DFT results

r2SCAN+rVV10 run on tetragonal silver indium sulfide (101) grown on apatite Ca5P3O12F (11-20) finished: work of separation (WoS) = 0.67 J/m^2, shortest nearest-neighbour distance across the interface = 2.14 angstrom, interfacial dipole energy = 2.02 eV
r2SCAN+rVV10 run on Y8CAs3Te3 (R-3m, rhombohedral) finished: 4d orbital population per Y atom (occupied states) = 2.1, 2p orbital population per C atom (occupied states) = 3.4, occupied C 2p band center relative to the Fermi level = -2.38 eV, 4s orbital population per As atom (occupied states) = 1.5, occupied As 4s band center relative to the Fermi level = -11.25 eV, 4p orbital population per As atom (occupied states) = 3.9
r2SCAN meta-GGA run on filled β-Mn-type Mo3Pd2N finished: Mo RMS displacement per axis at 0 K = 0.033 angstrom, Pd RMS displacement per axis at 0 K = 0.032 angstrom, N RMS displacement per axis at 0 K = 0.052 angstrom
r2SCAN with HSE06 band edges run on MgZnO2 (magnesium zinc oxide) (Pmc2_1, orthorhombic), iron-for-magnesium substitution (Fe_Mg), defect formation energy minimized over growth conditions finished: defect formation energy ΔH_D,q (q = +1, E_F = E_V) = -2.75 eV
HSE06+D3(BJ) run on elemental selenium (C2/m, monoclinic) finished: V/N = 26.9 Å³ per atom; vs expt.: Se (P21/c): volume = 30.13 Å³/atom (diffraction)
r2SCAN with HSE06 band edges run on cubic strontium titanium trioxide (Pm-3m, cubic), lanthanum-for-strontium substitution (La_Sr) (remark: further charges may be stable; The perfect crystal gains by a distortion that a defect or a carrier set off in another calculation, so it is probably unstable at 0 K, and these numbers are for the undistorted form) finished: trap level E_t − E_v (+1/0) = 3.34 eV, trap depth E_c − E_t (+1/0) = 0.00 eV
HSE06+SOC run on CaTa2O6 (Pm-3), holes finished: thermoelectric power (TEP) at 300 K with doping of 1e+18 per cubic centimetre = 750 μV K⁻¹, thermoelectric power (TEP) at 300 K with doping of 1e+19 per cubic centimetre = 552 μV K⁻¹, thermoelectric power (TEP) at 300 K with doping of 1e+20 per cubic centimetre = 355 μV K⁻¹, thermoelectric power (TEP) at 300 K with doping of 1e+21 per cubic centimetre = 167 μV K⁻¹
DFT (PBEsol) run on Zr-V-Ru compound ZrV2Ru3 (P4/mmm, tetragonal) finished: frequency of the lowest Γ-point optical mode (negative values denote imaginary frequencies) = 91.50 cm⁻¹, phonon-induced electrical resistivity parallel to the basal plane at 300 K = 36.65 μΩ-cm, 300 K lattice-scattering resistivity along c = 69.18 μΩ-cm, λ_ep = 0.790, electron mean free path at 300 K = 3.353 nm